Calculated properties

Hg<sub>3</sub>Be<sub>2</sub>Se<sub>4</sub>Te (R3m) by DFT-PBEsol => enthalpy of formation -0.3 eV/atom
Pm-3n Nb3Te(110) on Fm-3m Rh(110) by r²SCAN+rVV10 => work per unit area to separate the interface into two free surfaces 6.18 J/m², shortest distance across the interface 2.44 Å, contact potential difference -0.97 eV
4H-Ge (P63/mmc), Ga on Ge's site, site 4f at 1/3 2/3 0.16 by r²SCAN with HSE06 band edges => (0/1-) thermodynamic transition level above the valence band edge 0.02 eV, (0/1-) thermodynamic transition level below the conduction band edge 0.55 eV [measured: Ge (Fd-3m): defect level above the valence band = 11 meV (for Ga, acceptor, approximate); Ge (diamond, Fd-3m): defect level above the valence band = 0.0108 eV (for Ga, acceptor, substitutional)]
Li<sub>2</sub>SrCaSb<sub>2</sub> (P-3m1) by r²SCAN+rVV10 => energy above hull (E<sub>hull</sub>) 12 meV per atom, energy of cohesion 3.28 eV/atom, ρ 4.11 g/cm³, heat of formation with spin-orbit effects included -1.113 eV/atom
Co<sub>2</sub>RuGa<sub>4</sub> (I4/mmm) by DFT (r2SCAN) => unscreened free-carrier plasma energy ħω_p 3.85 eV, lowest principal unscreened plasma frequency 3.57 eV, lowest plasmon energy ħω_pl 17.91 eV, negative of the ratio of the real to the imaginary part of the permittivity at 633 nm 0.41, opaque-surface solar absorptance α<sub>sol</sub> 42 %, daylight transmission at 10 nm thickness 33 %
Y5Zn2Bi (I4/mcm) by DFT (r2SCAN) => saturation magnetization 0.015 T, Fermi-level spin polarization 35 %
Sr3SiO (Pnma) by hybrid DFT (HSE06) => calculated electronic band gap 0.8 eV [measured: band gap = 0.84 eV (powder, diffuse reflectance)]
Cs<sub>3</sub>Sn<sub>2</sub>GeBr<sub>9</sub> (P-3m1) by r²SCAN shifted to the HSE06 gap with spin–orbit coupling => refractive index extrapolated to infinite wavelength 2.72, electronic dielectric constant 7.38, index of refraction at 589 nm 2.87, optical birefringence (λ → ∞) 0.017, birefringence Δn at 589 nm 0.028, threshold energy for direct absorption of 1 per micrometer 0.46 eV
CaB<sub>4</sub>O<sub>6</sub>F<sub>2</sub> (P-1), 300 K by DFT (r2SCAN) => median speed of heat-carrying phonons 2.6 km/s
MgHgCd2Se4 (I-42m), Hg on Cd's site, in the growth that favours it most by r²SCAN+rVV10 with HSE06 band edges => charge-state +2 formation energy (E<sub>F</sub> at the VB maximum) 0.60 eV, charge-state +1 formation energy (E<sub>F</sub> at the VB maximum) 0.42 eV, charge-state 0 formation energy (E<sub>F</sub> at the VB maximum) 0.08 eV
CaCo<sub>7</sub>Si<sub>3</sub> (I4/mmm) by DFT (r2SCAN) => modulus of elasticity in shear 89 GPa, Young modulus 223 GPa
Ag<sub>2</sub>GaAlS<sub>4</sub> (I-4), F<sub>S</sub> center by r²SCAN with HSE06 band edges (remark: further charges may be stable) => (1+/1-) thermodynamic transition level above the valence band edge 1.75 eV, (1+/1-) thermodynamic transition level below the conduction band edge 0.96 eV
cubic AlP (110)/cubic Li<sub>2</sub>S (110) interface by r²SCAN+rVV10 with HSE06 band edges => valence band offset ΔE<sub>v</sub> (positive if lower in Li<sub>2</sub>S) 1.37 eV, conduction band offset ΔE<sub>c</sub> (positive if lower in Li<sub>2</sub>S) -0.691 eV
Al<sub>2</sub>HfO<sub>5</sub> (Cmcm), neutral V<sub>O</sub> center, O-rich growth conditions by DFT (r2SCAN) => formation energy E<sub>f</sub> 6.5 eV
Cs<sub>3</sub>PaS<sub>8</sub> (I-42m) by r²SCAN+rVV10 => energy above hull (E<sub>hull</sub>) 0.0 meV per atom, energy of cohesion 4.06 eV/atom, ρ 3.87 g/cm³, heat of formation with spin-orbit effects included -1.243 eV/atom
C<sub>2</sub>H<sub>6</sub>KN<sub>4</sub>O<sub>4</sub>P (Fdd2) by r²SCAN+rVV10 => V<sub>zz</sub> at the P nucleus -5.36 ×10²¹ V/m², electric field gradient asymmetry η at the phosphorus nucleus 0.45
VMo<sub>7</sub> (P4/mmm) by DFT (r2SCAN) => average partial charge on vanadium by Bader partitioning 0.75 e, average partial charge on molybdenum by Bader partitioning -0.11 e
CuZn<sub>3</sub>InS<sub>5</sub> (P1) by DFT (r2SCAN) => refractive index for light polarized at θ = 86° from z and φ = 87° from x 2.478, refractive index for light polarized at θ = 5° from z and φ = −52° from x 2.487, refractive index for light polarized at θ = 87° from z and φ = 177° from x 2.522
thallium tetrathiophosphate (Tl<sub>3</sub>PS<sub>4</sub>) (Pnma) by r²SCAN+rVV10 => shortest P–S bond length 2.04 Å, shortest Tl–S bond length 3.04 Å
Hf<sub>3</sub>Cu<sub>2</sub>Al<sub>7</sub> (R-3m) by DFT (r2SCAN) => interband imaginary permittivity ε″ at 0.5 eV 60, interband imaginary permittivity ε″ at 0.75 eV 44, interband imaginary permittivity ε″ at 1 eV 41, interband imaginary permittivity ε″ at 1.25 eV 43, interband imaginary permittivity ε″ at 1.5 eV 34, interband imaginary permittivity ε″ at 2 eV 28
cubic Ti<sub>2</sub>C (110)/rhombohedral RbLuSe<sub>2</sub> (10-14) by r²SCAN+rVV10 with HSE06 band edges (remark: this method failed a lab check: a barrier's change between two metals on one substrate) => Schottky barrier to the conduction band 0.92 eV, Schottky barrier to the valence band 1.73 eV
titanium carbosilicide MAX phase by DFT (r2SCAN) => modulus of elasticity in shear 148 GPa, Young modulus 354 GPa [measured: shear modulus = 139 GPa, Young's modulus = 325 GPa (polycrystal, fully dense, ultrasound)]
ScMnSn (P-62m), Mössbauer signal from 119Sn nuclei by DFT (r2SCAN) => average Mössbauer isomer shift (IS) referenced to CaSnO<sub>3</sub> or SnO<sub>2</sub> 1.66 mm/s
Hg<sub>2</sub>GeSiAs<sub>4</sub> (I-4), V<sub>Hg</sub> center, 2c site at fractional coordinates (0, 0.5, 0.25), growth optimized for forming this defect by r²SCAN+rVV10 with HSE06 band edges => charge-state 0 formation energy (E<sub>F</sub> at the VB maximum) 0.95 eV, charge-state -1 formation energy (E<sub>F</sub> at the VB maximum) 0.99 eV
La2Pt3GaGe4 (P-4m2) by DFT (r2SCAN) => cell volume per atom 20 Å³/atom
CaMgS<sub>2</sub> (Pmmn) by HSEsol => calculated minimum direct band gap 2.881 eV
YRhC2 (Amm2), +1% uniaxial strain along [010] by r²SCAN+D3(BJ)-ATM+SOC => cell volume per atom 13 Å³/atom
TaTi2SnSe8 (P3m1) by DFT (r2SCAN) => near-Fermi-level density of states (DOS, window half-width ≈ 0.4 eV) 0.331 states/eV per atom
SrPd<sub>4</sub>AlSn<sub>2</sub> (R-3m) by DFT (r2SCAN) => V<sub>zz</sub> at the Sr nucleus -1.71 ×10²¹ V/m², electric field gradient asymmetry η at the strontium nucleus 0.00, magnitude of the Sr quadrupole coupling constant 12.6 MHz, highest nuclear quadrupole resonance frequency of strontium 2.10 MHz, V<sub>zz</sub> at the Al nucleus -0.88 ×10²¹ V/m², electric field gradient asymmetry η at the aluminum nucleus 0.00
ThMnZnSi (Cmcm) by DFT (r2SCAN) => ρ 8.20 g/cm³, energy of cohesion 4.36 eV/atom, electronic density of states at the Fermi level N(E<sub>F</sub>) 0.522 per eV per atom
RhSiS (P21/c) by DFT-PBEsol => enthalpy of formation -0.7 eV/atom
Ba<sub>3</sub>TiNb<sub>2</sub>O<sub>9</sub> (P-3m1) by r²SCAN+U => average phonon frequency 301 cm^-1, Debye temperature Θ<sub>D</sub> based on the mean phonon frequency ⟨ω⟩ 578 K, zero-point vibrational energy 56.1 meV per atom, specific heat c<sub>v</sub> at 298 K 0.389 J g⁻¹ K⁻¹